Computed values

crystal	space group	system	method	remark	result	measured
monoclinic Sr2Cu(BO3)2	P2_1/c, monoclinic	-	r²SCAN	-	r.m.s. amplitude of vibration of strontium parallel to the a axis at 298 K 0.097 Å; rms displacement of Sr along the b axis at 298 K 0.083 Å; rms displacement of Sr along c at 298 K 0.088 Å; r.m.s. amplitude of vibration of copper parallel to the a axis at 298 K 0.090 Å; rms displacement of Cu along the b axis at 298 K 0.073 Å; rms displacement of Cu along c at 298 K 0.079 Å	-
tetragonal Mn4Pd4Pt5	I4/m, tetragonal	-	vdW-DF	-	density of states within about 0.4 eV of the Fermi energy 0.813 states/eV per atom; electron spin polarization in an energy window around EF 26.87 %; maximum site-projected spin moment 3.743 μB	-
orthorhombic CaAuP	Cmcm, orthorhombic	-	PET-OMat-S (machine-learned potential)	-	volume per atom 21.2 Å³ per atom	CaAuP (P63/mmc): volume = 20.47 Å³/atom (diffraction)
TiCu2Al/O-terminated diamond (111) interface	-	-	r2SCAN with HSE06 band edges	this method failed its lab check	ΦBn 3.20 eV; ΦBp 2.10 eV	-
monoclinic Cu2MgSiTe3S	Cm, monoclinic	-	HSE06 with spin–orbit coupling	-	σ/τ (undoped, 900 K) 0.00023 ×10¹⁸ per Ω m s	-
orthorhombic Tl(H2)(SH)	Pmc2_1, orthorhombic	-	r2SCAN+rVV10	-	mean Bader atomic volume of thallium 35.1 Å³; mean Bader atomic volume of hydrogen 8.8 Å³; mean Bader atomic volume of sulfur 28.8 Å³	-
hexagonal ScZrAu2Ga2	P-6m2, hexagonal	-	r²SCAN	-	DOS at EF with SOC 0.59 per eV per atom	-
orthorhombic Zn2SiO5	Imm2, orthorhombic	-	r²SCAN	-	C44 18.2 GPa; C55 37.4 GPa; C66 31.2 GPa	-
orthorhombic HfCoAl2	Cmcm, orthorhombic	-	r²SCAN	-	density of states at the Fermi level 0.45 per eV per atom	-
triclinic Pr2Mo4O15	P-1, triclinic	-	r²SCAN	-	C11 89.6 GPa; C12 31.2 GPa; C13 36.7 GPa; C22 102 GPa; C23 40.8 GPa; C33 108 GPa	-
hexagonal barium silicide	P6/mmm, hexagonal	uniaxial ε_[11-20] = +1%, ε⊥ = 0	MACE-MPA-0 (machine-learned potential)	-	frequency of the lowest Γ-point optical mode (negative values denote imaginary frequencies) -92.63 cm^-1	-
Au	Fm-3m	-1.5% biaxial strain in the (111) plane	N12	doubtful	strain energy 3.252 meV per atom	-
tetragonal Ca2NiRh3Ga4	P-4m2, tetragonal	-	r²SCAN	-	interband imaginary permittivity ε″ at 0.5 eV 73; interband imaginary permittivity ε″ at 0.75 eV 77; interband imaginary permittivity ε″ at 1 eV 44; interband imaginary permittivity ε″ at 1.25 eV 34; interband imaginary permittivity ε″ at 1.5 eV 26; interband imaginary permittivity ε″ at 2 eV 15	-
monoclinic ordered Sc2S0.5Se0.5Te2	Pm, monoclinic	-	HISS	-	calculated direct band gap 1.643 eV	-
Fm-3m YP(100) on P-4m2 AlInP2(001) [zincblende (100)]	-	-	r2SCAN+rVV10	-	closest atomic contact across the interface 2.93 Å; potential step due to the interface dipole -0.73 eV	-
monoclinic Tl2SrUS4	P2/m, monoclinic	-	r2SCAN+rVV10	-	magnitude of ms(U) with SOC 1.79 μB	-
rhombohedral NaYSe2	R-3m, rhombohedral	-	r2SCAN+rVV10	-	shear elastic modulus 29.7 GPa; Young's modulus E 72.8 GPa; negative ratio of transverse to axial strain 0.23; theoretical density 4.45 g/cm³; bulk modulus of elasticity 43.2 GPa; AU 0.39	-
cubic YIrGa3	Pm-3m, cubic	-	r²SCAN	-	volume per atom 17.4 Å³ per atom	-
cubic Ba4Cu3TiO9	Pm-3n, cubic	-	r2SCAN+U	-	5p orbital population per Ba atom (occupied states) 5.9; Ba 5p-band center vs. VBM (occupied states) -10.90 eV; 3d orbital population per Cu atom (occupied states) 9.3; Cu 3d-band center vs. VBM (occupied states) -4.11 eV; 3d orbital population per Ti atom (occupied states) 2.0; Ti 3d-band center vs. VBM (occupied states) -3.24 eV	-
Sc3ZrN4	Cmmm	-	r²SCAN	without LO-TO splitting	highest Γ-point phonon frequency 631 cm^-1	-
monoclinic AgVCl5	C2/c, monoclinic	-	HSE06	-	calculated min. direct gap 1.68 eV	-
trigonal BiPtSbO6	P-31c, trigonal	-	r2SCAN with spin–orbit coupling	-	Seebeck coefficient Sa of the undoped material at 900 K -304 μV K⁻¹; Seebeck tensor component Scc at 900 K without doping -508 μV K⁻¹	-
RbAcVS4	P21/m	-	r2SCAN+rVV10	-	E_hull 53 meV per atom; cohesive energy 4.84 eV/atom; theoretical density 4.14 g/cm³; ΔEf with SOC -1.706 eV/atom	-
monoclinic C7H17Br2MnNO4	P2_1, monoclinic	-	r2SCAN+rVV10	-	C11 22.5 GPa; C12 10.4 GPa; C13 11.7 GPa; C22 28.7 GPa; C23 8.5 GPa; C33 20.7 GPa	-